compound  symmetry  case  functional  calculated band gap [eV]  measured
TiMnPtGa  F$\bar{4}$3m, no. 216  -  DFT-r2SCAN  0.0  -
AuGeAs$_{2}$  C2/m, no. 12  +1% biaxial strain parallel to (100)  DFT-HSE06  0.0  -
In2TiTa2S6  C2/m  -  DFT-HSE06  0.0  -
CeZrTaN3  P21/m  -  DFT-r2SCAN  0.0  -
BaBi2O4  C2/m  +1.2% biaxial strain in the (100) plane  HSE06+D3(BJ)  3.7  -
Ni$_{3}$Rh$_{2}$Pt$_{4}$  C2/m, no. 12  -  DFT-r2SCAN  0.0  -
Ga$_{2}$AlN$_{2}$P  Imm2, no. 44  +1.6% biaxial strain parallel to (001)  DFT-PBEsol  0.2  -
C$_{10}$H$_{17}$  P$\bar{1}$, no. 2  -  HSE06+D3  3.6  -
GdCu$_{3}$Fe$_{4}$O$_{12}$  Im$\bar{3}$, no. 204  -  r2SCAN+U  1.0  -
C$_{2}$H$_{12}$Ga$_{2}$N$_{2}$  P2$_{1}$/c, no. 14  0.5 GPa  HSE12s  6.1  -
modified-fluorite ruthenium dioxide  -  -  HSEsol  0.7  RuO2 (rutile, P42/mnm): band gap 0 eV (metallic, no gap)
CaLaCu$_{2}$Pb$_{2}$  P$\bar{3}$m1, no. 164  -  DFT-r2SCAN  0.0  -
sodium disulfide  R3m, no. 160  cell parameters taken from NaSe  M06-2X  4.3  -
Na$_{3}$Mg$_{2}$BiO$_{6}$  C2/m, no. 12  -  HISS+SOC  4.7  -
C-type yttrium oxide  -  -  GW (G0W0 from r2SCAN)  6.2  band gap 5.5 eV (bixbyite)
Ga$_{5}$P$_{3}$Se$_{3}$  Pmm2, no. 25  -  DFT-HSE06  1.6  -